Computed values

crystal; symmetry; case; method; remark; result; observed
Tl3CrMoCl9; R3m; -; r2SCAN; -; average volume per atom 26.5 Å^3/atom; -
Ba2NiTaO6; R3m; -; r2SCAN; -; "mass per unit volume 7.34 g/cc; decomposition energy (negative if stable) 30 meV per atom; cohesive energy (E_coh) 6.12 eV atom⁻¹"; -
β-CsSiH3; -; -; G0W0 with spin-orbit coupling; -; calculated energy gap 3.79 eV; -
Mo2ReB3; Cmcm; -; PBE; -; "mass per unit volume 11.04 g/cc; decomposition energy (negative if stable) 85 meV per atom; cohesive energy (E_coh) 6.91 eV atom⁻¹; DOS(E_F) 0.45 per eV per atom"; -
ZnBeSiO4; I212121; -; r2SCAN; -; ΔH_f -2.57 eV atom⁻¹; -
alpha-quartz SiO2; P3121; -; mBJ; -; calculated energy gap 8.40 eV; band gap = 9.0 eV (quartz, approximate)
CeTi2O6; C2/m; -; a learned potential, quasi-harmonic to first order, on a structure that the potential relaxed and DFT didn't; -; "MLIP-predicted CLTE at room temperature, averaged over the three axes 7.7 10⁻⁶/K; average linear CTE (300–1000 K, MLIP) 9.1 10⁻⁶/K; thermodynamic Grüneisen parameter at room temperature computed with a machine-learned interatomic potential 1.48; (∂P/∂T)_V at room temperature from a machine-learned interatomic potential 3.77 MPa/K"; -
half-Heusler ScAuSn; F-43m; at 1.5 GPa; PBEsol; -; "lowest q = 0 optical phonon frequency ν_opt (minus sign if imaginary) 157.3 cm^-1; average lattice thermal conductivity at room temperature 12.35 W/m·K; directionally averaged lattice thermal conductivity at room temperature without isotope scattering 12.48 W/m·K"; ScAuSn (F-43m) at ambient pressure: thermal conductivity = 11 W/(m K) (polycrystal, 295 K, less the electrons' part, flash diffusivity with Dulong-Petit heat capacity)
Li5Si2; R-3m; -; isotropic Eliashberg theory in r2SCAN; -; isotropic Migdal–Eliashberg critical temperature 0.0 K; -
Na2NiFe2O5; P21/m; double counting: following, kelvin: 600; PBEsol+DMFT at 600 K; -; magnetic-ion contribution to the states at the poorer edge of the DMFT gap (0 if there is no gap or a wide band sets it) 39 %; -
Y3InN; Pm-3m; -; r2SCAN; -; "mass per unit volume 5.90 g/cc; decomposition energy (negative if stable) -98 meV per atom; cohesive energy (E_coh) 5.09 eV atom⁻¹; DOS(E_F) 0.40 per eV per atom"; -
half-Heusler MgCuSb; F-43m; -; phonons alone in r2SCAN, at 300 K; -; r2SCAN electron mean free path at room temperature 27.4 nm; -
RbFe2F6; Pnma; -; r2SCAN; -; "max. atomic moment 3.78 Bohr magnetons; magnetisation μ_0M 0.01 T; absolute spin polarisation at the Fermi level 20 %; E(lowest non-FM order) − E(FM) -42 meV per magnetic atom"; -
rutile tantalum dioxide; P42/mnm; -; r2SCAN; -; "mass per unit volume 10.07 g/cc; decomposition energy (negative if stable) 84 meV per atom; cohesive energy (E_coh) 7.35 eV atom⁻¹; DOS(E_F) 0.37 per eV per atom"; density = 10 g/cm³ (tetragonal, 298 K)
TiGeO4; Cmmm; -0.8% biaxial strain in the (001) plane; B3LYP; -; calculated energy gap 3.08 eV; -
2H-barium nickelate; P63/mmc; -; r2SCAN+U+rVV10; -; magnetization M 0.00 Bohr magnetons per atom; -
HfPd2In; Fm-3m; -; LDA; -; lowest q = 0 optical phonon frequency ν_opt (minus sign if imaginary) 94.68 cm^-1; -
YAgCr2O8; I-4; -; r2SCAN; -; "dimensionless Fröhlich parameter α (electrons) 2.65; large-polaron binding energy E_p (electrons) 126.6 meV; Fröhlich coupling constant for holes 5.15; E_b of the large hole polaron 256.4 meV; mode-averaged longitudinal polar-optical phonon energy 46 meV; optical dielectric constant entering the Fröhlich polaron model 5.70"; -
LiPd4InGe; P4/mmm; element: Li; a learned potential, harmonic, on a structure that the potential relaxed and DFT didn't; -; "minimum optical mode frequency at Γ from a machine-learning force field (MLFF, imaginary modes negative) 93 cm^-1; ω_max(Γ) (MLIP, no LO-TO splitting) 387 cm^-1; lowest phonon frequency at cell-doubling wavevectors from a machine-learning potential (negative if imaginary) 51 cm^-1; imaginary soft-mode frequency from an ML potential (most negative value, 0 if none) 0 cm^-1; highest phonon wavenumber calculated with a machine-learning force field 389 cm^-1; mean phonon frequency ⟨ω⟩ (MLIP) 175 cm^-1"; -
CoNiBe6; P4/mmm; -; r2SCAN; the magnetic order is undecided; "max. atomic moment 1.07 Bohr magnetons; magnetisation μ_0M 0.18 T; absolute spin polarisation at the Fermi level 16 %; E(lowest non-FM order) − E(FM) 1.4 meV per magnetic atom"; -
normal spinel magnesium aluminate; -; -1% uniaxial strain along [001]; PBEsol; -; "mass per unit volume 3.558 g/cc; mean NN distance 1.919 Å; distance from oxygen to the closest atom in its first coordination shell 1.915 Å; longest O–neighbour distance in the first coordination sphere 1.943 Å; ⟨ε_⊥⟩ 0.370 %"; unstrained MgAl2O4 (spinel, Fd-3m): density = 3.6 g/cm³ (298 K)
fluorite-type purple plague; -; at 2.5 GPa; PBEsol; -; average volume per atom 17.7 Å^3/atom; AuAl2 (Fm-3m) at ambient pressure: volume = 18.00 Å³/atom (diffraction)
Pb2SnSe3; I4/mmm; -; PBEsol; -; "elastic stiffness constant C44 17.44 GPa; Hill-averaged Poisson ratio 0.263; longitudinal sound velocity v_l (polycrystalline) 3.515 km s⁻¹; transverse acoustic velocity v_T in polycrystalline form 1.993 km s⁻¹; Debye temperature Θ_D from the average sound velocity 218.1 K"; -
thallium oxyfluoride (TlOF); Pca21; -; r2SCAN; -; "mass per unit volume 9.50 g/cc; cohesive energy (E_coh) 3.28 eV atom⁻¹"; TlOF (cubic, I213): density = 9.9 g/cm³